First-principles data

With r²SCAN+rVV10, we obtain for Ba2ZrTe2S2 (I4/mmm, no. 139) a shear modulus μ of 27.1 GPa, a Young's modulus of elasticity of 68.9 GPa, a Poisson's ratio (μ) of 0.27, a density of 5.18 g/cm³, a B of 49.8 GPa and a universal anisotropy index A^U of 1.2. With r²SCAN+rVV10, we obtain for Cs3Ga2AsSe3 (Pnma, no. 62) a shear modulus μ of 10 GPa and a Young's modulus of elasticity of 27 GPa. Calculations on Cu2MgO4 (I4_1/a, no. 88) with r²SCAN yield a shear modulus μ of 71 GPa and a Young's modulus of elasticity of 183 GPa. Calculations on Fe3Ni (Fm-3m, no. 225) with r²SCAN yield a shear modulus μ of 91 GPa and a Young's modulus of elasticity of 235 GPa. Calculations on Ti2TaOs2Ag2 (I4/mmm, no. 139) with r²SCAN yield a shear modulus μ of 65 GPa and a Young's modulus of elasticity of 170 GPa. With r²SCAN, we obtain for MgHf2N3 (Immm) a shear modulus μ of 178 GPa and a Young's modulus of elasticity of 427 GPa. With r²SCAN, we obtain for Y3PdZn3Ge2 (P-62m) a shear modulus μ of 49.6 GPa, a Young's modulus of elasticity of 126 GPa, a Poisson's ratio (μ) of 0.27, a density of 6.74 g/cm³, a B of 88.2 GPa and a universal anisotropy index A^U of 1.2. Calculations on Chevrel-phase Mo3S4 with r²SCAN+rVV10 yield a shear modulus μ of 31 GPa and a Young's modulus of elasticity of 82 GPa. Calculations on LiAlP2S6 (C2/c, no. 15) with r²SCAN+rVV10 yield a shear modulus μ of 18.1 GPa, a Young's modulus of elasticity of 44.1 GPa, a Poisson's ratio (μ) of 0.22, a density of 2.34 g/cm³, a B of 20.9 GPa and a universal anisotropy index A^U of 3.9. With r²SCAN, we obtain for SrZrSi2O7 (C2, no. 5) a shear modulus μ of 64.2 GPa, a Young's modulus of elasticity of 167 GPa, a Poisson's ratio (μ) of 0.30, a density of 4.06 g/cm³, a B of 136 GPa and a universal anisotropy index A^U of 1.3. With r²SCAN, we obtain for TcCo4Sn6 (I-42m) a shear modulus μ of 57 GPa and a Young's modulus of elasticity of 146 GPa. With r²SCAN, we obtain for Co11PdGa24 (I4/mmm, no. 139) a shear modulus μ of 65 GPa and a Young's modulus of elasticity of 168 GPa. Calculations on tetradymite-type Sb2Te2Se with r²SCAN+rVV10 yield a shear modulus μ of 19.9 GPa, a Young's modulus of elasticity of 49.3 GPa, a Poisson's ratio (μ) of 0.24, a density of 6.18 g/cm³, a B of 28.0 GPa and a universal anisotropy index A^U of 1.7. Measurements on it find a bulk modulus of 44 GPa (powder, high-pressure X-ray diffraction). With r²SCAN+rVV10, we obtain for C6H4BF3N2Se (P-1, no. 2) a shear modulus μ of 7.3 GPa, a Young's modulus of elasticity of 18.8 GPa, a Poisson's ratio (μ) of 0.29, a density of 2.19 g/cm³, a B of 14.1 GPa and a universal anisotropy index A^U of 3.5. With r²SCAN, we obtain for Fe3Ir4 (I4/mmm, no. 139) a shear modulus μ of 114 GPa, a Young's modulus of elasticity of 298 GPa, a Poisson's ratio (μ) of 0.31, a density of 16.6 g/cm³, a B of 253 GPa and a universal anisotropy index A^U of 0.95. With r²SCAN, we obtain for tetragonal inverse spinel magnesium orthostannate a shear modulus μ of 75 GPa and a Young's modulus of elasticity of 193 GPa. With r²SCAN, we obtain for Ag3Zn3Al2 (C2/m, no. 12) a shear modulus μ of 24.2 GPa, a Young's modulus of elasticity of 66.7 GPa, a Poisson's ratio (μ) of 0.38, a density of 7.47 g/cm³, a B of 86.9 GPa and a universal anisotropy index A^U of 5.4. With r²SCAN, we obtain for zinc sulfate (Pnma, no. 62) a shear modulus μ of 39 GPa and a Young's modulus of elasticity of 101 GPa. With r²SCAN, we obtain for Fe4Ni5Al10 (I4/m, no. 87) a shear modulus μ of 100 GPa and a Young's modulus of elasticity of 242 GPa. Calculations on C6H24B2CrN2 (C2/c, no. 15) with r²SCAN+rVV10 yield a shear modulus μ of 5.8 GPa, a Young's modulus of elasticity of 14.7 GPa, a Poisson's ratio (μ) of 0.28, a density of 1.19 g/cm³, a B of 10.8 GPa and a universal anisotropy index A^U of 0.74. Calculations on Mg6Rh5Ga (Immm, no. 71) with r²SCAN yield a shear modulus μ of 53.9 GPa, a Young's modulus of elasticity of 140 GPa, a Poisson's ratio (μ) of 0.30, a density of 6.71 g/cm³, a B of 116 GPa and a universal anisotropy index A^U of 1.4. Calculations on Ti3VC4 (I4/mmm, no. 139) with r²SCAN yield a shear modulus μ of 205 GPa, a Young's modulus of elasticity of 494 GPa, a Poisson's ratio (μ) of 0.20, a density of 5.14 g/cm³, a B of 277 GPa and a universal anisotropy index A^U of 0.01. With r²SCAN+rVV10, we obtain for LaRhBi2 (P4/nmm) a shear modulus μ of 33.7 GPa, a Young's modulus of elasticity of 87.2 GPa, a Poisson's ratio (μ) of 0.29, a density of 10.3 g/cm³, a B of 69.3 GPa and a universal anisotropy index A^U of 0.20. With r²SCAN, we obtain for LiInSeS (P3m1, no. 156) a shear modulus μ of 13 GPa and a Young's modulus of elasticity of 36 GPa.